Calculated properties

When Bi(0001) on W2C(111) is calculated with r²SCAN+rVV10, the interfacial cleavage energy is 1.94 J/m², the adhesion work (no more than twice the surface energy of the metal) is 0.62 J/m², the Young's contact angle is 0 deg and the interface spacing is 1.39 Å.
When N incorporated on the S sublattice (N(S)) in triclinic Sb8Se3S9 (#2) (site 2i at 0.48 0.81 0.21) is calculated with r²SCAN+rVV10 with HSE06 band edges (remark: further charges may be stable), the (-/3+) level relative to the valence band maximum is 0.36 eV and the (-/3+) level's depth below the conduction band minimum is 1.32 eV.
We ran r²SCAN+U on triclinic Tl2Mn(H2P2O7)2·2H2O (#2) and found that its cV(298 K) is 0.505 J/g·K.
When Se on Si's site next to Se on Si's site in diamond cubic Si (Fd-3m) is calculated with HSE06, the binding energy Eb for Se(Si)• + Se(Si)• -> (Se(Si)-Se(Si))•• (positive = bound) is 1.67 eV, the binding energy Eb for Se(Si)× + Se(Si)• -> (Se(Si)-Se(Si))• (positive = bound) is 1.81 eV and the binding energy Eb for Se(Si)× + Se(Si)× -> (Se(Si)-Se(Si))× (positive = bound) is 1.71 eV.
When orthorhombic Ba3GeO4 (#31) is calculated with r²SCANh, the atomic volume is 20 Å3/atom.
We ran r2SCAN on TaSn2 (I4/mcm) and found that its reflectance at a wavelength of 450 nm is 49 %, its reflectance at a wavelength of 550 nm is 48 %, its reflectance at a wavelength of 633 nm is 50 % and its reflectance at a wavelength of 650 nm is 51 %.
We ran HSE06 on monoclinic ferric arsenate (#14) (remark: not the ground state) and found that its computed bandgap is 3.8 eV.
We ran r²SCAN+rVV10 on tetragonal Bi2AgLa (#129) and found that its D(EF) with spin-orbit interaction is 0.24 per eV per atom.
When tetragonal lithium aluminum oxide (#141) is calculated with r2SCAN, the K/μ is 1.20, the longitudinal wave speed cL is 10.1 km s⁻¹, the transverse acoustic velocity is 6.35 km s⁻¹, the average acoustic velocity is 7.00 km s⁻¹, the characteristic Debye temperature Θ is 1052 K and the minimum lattice thermal conductivity is 3.2 W m-1 K-1. In experiments on LiAlO2 (phase not stated), the Debye temperature is 676 K (calorimetric, low-temperature heat capacity).
We ran r²SCAN+rVV10 on rhombohedral NdKTe2 (#166) (at 300 K) and found that its size of cubic forces relative to harmonic forces in per cent for classical thermal motion is 23, its 100 × τ_4ph⁻¹/τ_total⁻¹ for heat-carrying modes is 12 and its percentage of lattice thermal conductivity from wave-like tunnelling is 3.
When monoclinic Rh4Ni3Cr2 (#12) is calculated with r2SCAN, the plasma frequency is 4.03 eV, the Fermi-surface rms average of vF is 3.01 ×10⁵ m/s, the resistivity–mean free path product (ρλ) is 10.0 ×10⁻¹⁶ Ω m², the ωp,min is 3.61 eV, the highest plasma frequency ωp in any direction is 4.32 eV and the ρλ along the most favorable axis is 9.05 ×10⁻¹⁶ Ω m².
We ran r2SCAN on the (102) surface of Cu2ZnGeSe4 (I-4) (ending in Cu2ZnGeSe4 over Cu2ZnGeSe4) and found that its WF is 5.3 eV.
When tetragonal MnCa4O5 (#87) is calculated with r2SCAN, the net magnetization is 0.0 μB per atom.
When C38H8F20Mo2N2O8 (P-1) is calculated with r²SCAN+rVV10, the electron effective mass in a direction tilted 11 degrees from the a axis is 12 m0.
When trigonal AlInSc2N4 (#156) is calculated with r2SCAN, the a is 3.431 Å, the length of lattice vector c is 10.71 Å, the crystal density is 4.376 g/cm³ and the mean nearest-neighbor separation is 2.026 Å.
We ran r²SCAN with hybrid band edges on a-Hf0.8Al0.2O1.9 in contact with GaN (remark: a learned potential made the glass; this method failed a lab check: barrier for electrons) and found that its conduction band discontinuity (Hf0.8Al0.2O1.9 minus GaN) is 2.22 eV.
We ran r²SCAN+U on monoclinic CoFePO4F (#9) and found that its atomic volume is 11 Å3/atom. Experimentally, it has a volume of 11.29 Å³/atom (diffraction).
We ran TASK on Ag2MgGeS4 (I-42m) and found that its hole effective mass mh* harmonically averaged over directions is 3.295 m0.
We ran r2SCAN on Ba3TaNb4O15 (P4/mbm) and found that its size of the Nb NMR quadrupolar coupling CQ is 45.0 MHz and its position of the highest-frequency peak in the niobium NQR spectrum is 7.38 MHz.
When monoclinic BiNa2AsSe4 (#10) is calculated with r2SCAN, the non-SOC r2SCAN band gap is 0.98 eV.
We ran r2SCAN on Y4InN2S (P-6m2) and found that its average Y Bader charge is 1.73 e, its average In Bader charge is -1.31 e, its average N Bader charge is -2.06 e and its average S Bader charge is -1.50 e.
We ran HSE06 on Ca4LaBiTa2O12 (P21) and found that its computed bandgap is 4.7 eV.
We ran r2SCAN on trigonal BaRuAs2O8 (#147) and found that its magnetic polarization J is 0.14 T.
When Ba2Sr2Hg3Ga (Pmm2) (1 + 1 superlattice) is calculated with HSE03, the atomic volume is 36 Å3/atom.